We ran r²SCAN+rVV10 on CoCl3 (space group C2/m) (spin-paired calculation) and found that its computed least direct gap is 1.71 eV. We ran HSE06 on K2PoO3 (space group P31m) and found that its computed least direct gap is 5.37 eV, its density is 4.67 g/cm³ and its energy above competing phases is 77 meV/atom. When NaLiSiN2 (space group Ima2) is calculated with HSE06, the computed least direct gap is 4.58 eV and the density is 2.24 g/cm³. When RbTeO2F (space group Cm) is calculated with HSE06, the computed least direct gap is 3.80 eV. We ran HSE06 on Rb2GeH6 (space group Fm-3m) and found that its computed least direct gap is 2.61 eV. When LuAlCl6 (space group C2/c) is calculated with HSE06, the computed least direct gap is 5.77 eV. When SrMn2N2 (space group P-3m1) is calculated with HSE06, the computed least direct gap is 1.18 eV. When AgFeO2 (3-layer polytype, R-3m) is measured, the optical gap is 1.82 eV (powder, diffuse reflectance). When AgFeO2 (space group I-42d) is calculated with r²SCAN+U, the computed least direct gap is 1.17 eV. When HAsO2 (space group P21/c) is calculated with HSE06, the computed least direct gap is 5.08 eV. When LiSi2N3 (space group Cmc21) is calculated with HSE06, the computed least direct gap is 6.98 eV. We ran HSE06 on Lu4In2O9 (space group C2/m) and found that its computed least direct gap is 4.32 eV and its density is 9.13 g/cm³. We ran HSE06 on KBa2ScTe4 (space group Cmmm) and found that its computed least direct gap is 1.93 eV. We ran r2SCAN on O3-LiFeO2 and found that its computed least direct gap is 1.35 eV. When CsNbB2O6 (space group Cm) is calculated with HSE06, the computed least direct gap is 5.31 eV. When pyrochlore Y2Ti2O7 is calculated with HSE06, the computed least direct gap is 4.52 eV. We ran HSE06 on CdB21N21 (space group P-6) and found that its computed least direct gap is 4.18 eV.